Calculated properties

[r2SCAN] tetragonal TiMg2O4: ∂E_g/∂p = 6.4 meV/GPa, calculated change in band gap per unit volumetric strain = -1.03 eV, calculated slope of the minimum direct gap vs. ln(V/V_0) = -1.03 eV, bulk modulus (K) = 160 GPa [measured: TiMg2O4 (cubic inverse spinel, Fd-3m): bulk modulus = 152 GPa (ultrasonic measurements)]